Computed values

When monoclinic Y2BaSi3O10 (P2_1/m, #11) (600 K) is calculated with DFT-r2SCAN, the median mean free path Λ of thermal energy carriers is 11 nm, the median group speed of heat-conducting phonon modes is 2.6 km/s and the median phonon scattering time for heat-carrying modes is 4.0 ps.
We ran MACE-MPA-0+D3(BJ) (machine-learned potential) on a sheet of monoclinic SbAsO3 (P2_1/c, #14) (1-layer-thick film) and found that its cleavage energy is 0.5 J m⁻².
When orthorhombic BeRb2F4 (Pnma, #62) is calculated with DFT-r2SCAN, the hole effective mass along the a axis is 12 mₑ and the hole effective mass along b is 31 mₑ.
When CsOH (Pnma) is calculated with DFT-r2SCAN, the electron effective mass for density of states calculations is 0.85 mₑ, the conduction band effective density of states Nc at room temperature is 2e+19 per cm³, the E_CB2 − E_CB1 is 0.02 eV, the effective mass of holes is 4.1 mₑ, the valence-band density-of-states effective mass is 13 mₑ and the effective density of states in the valence band at room temperature is 1.2e+21 per cm³.
When Sr2ZnGe2OS6 (P-421m) is calculated with DFT-r2SCAN, the pressure coefficient dω/dp of the highest optical phonon is 4.0 cm-1/GPa, the mode Grüneisen parameter of the highest-frequency phonon is 0.29, the minimum mode Grüneisen parameter γ_min (ω ≥ 50 cm-1) is 0.1 and the bulk modulus is 49 GPa.
When monoclinic Sc6CS3 (P2_1/c, #14) is calculated with DFT-r2SCAN, the avg. Bader vol. (Sc) is 13.5 Å³, the avg. Bader vol. (C) is 20.7 Å³ and the avg. Bader vol. (S) is 25.2 Å³.
We ran r2SCAN+D3(BJ) on VMo2S5Se (P3m1) and found that its total magnetic moment per atom is 0.1 μB/atom.
When tetragonal RhTiMg (P4/nmm, #129) is calculated with DFT-r2SCAN (remark: metallic, and in good metals electrons carry most of the heat), the electronic contribution to the thermal conductivity at room temperature (Wiedemann–Franz law) is 28 W/m·K, the bulk modulus divided by modulus of rigidity is 1.46, the compressional wave velocity is 5.65 km/s, the transverse elastic wave velocity vt is 3.38 km/s, the average speed of sound is 3.74 km/s, the TD is 440 K and the theoretical minimum κL is 1.1 W/m·K.
When tetragonal Sn3Ni12Nb (P4/mmm, #123) is calculated with DFT-r2SCAN, the real part ε1 of the complex permittivity for 633 nm light is -9.7 and the imaginary part of the dielectric function at 633 nm is 23.
We ran r2SCAN+U on Ba2FeAs2O6 (C2/m) (at 300 K) and found that its a-axis lattice thermal conductivity is 2.4 W/m·K, its lattice thermal conductivity along [010] is 1.8 W/m·K and its c-axis lattice thermal conductivity is 1.1 W/m·K.
When tetragonal Cu3Te2 (P-42_1m, #113) is calculated with DFT-r2SCAN, the NN Cu–Te separation is 2.59 angstrom.
We ran DFT-r2SCAN on tetragonal Al2Cu5Mg (I4_1/amd, #141) and found that its imaginary part of the interband dielectric function at 3 eV is 16 and its imaginary part of the interband dielectric function at 5 eV is 5.9.
When hexagonal HfB2 is calculated with B3LYP, the E_form is -1.0 eV per atom. Experiment gives it a formation enthalpy of -336.1 kJ/mol.
We ran r2SCAN+U+rVV10 on MnCr2O8 (P-3) and found that its μ_0M_s is 0.25 T.
We ran DFT-HSE06 on monoclinic PaAcCa2Sb4 (P2/m, #10) and found that its computed Eg (direct) is 0.54 eV, its computed electronic band gap Eg with SOC included is 0.32 eV and its computed smallest same-k valence-to-conduction gap with SOC is 0.32 eV.
When monoclinic AmHF10B2 (P2_1/m, #11) is calculated with DFT-r2SCAN, the principal component of the electric field gradient at the hydrogen site is 3.11 ×10²¹ V/m², the asymmetry parameter of the electric field gradient at H is 0.03, the abs(CQ) for H is 0.215 MHz and the H NQR frequency ν_NQR (highest line) is 0.163 MHz.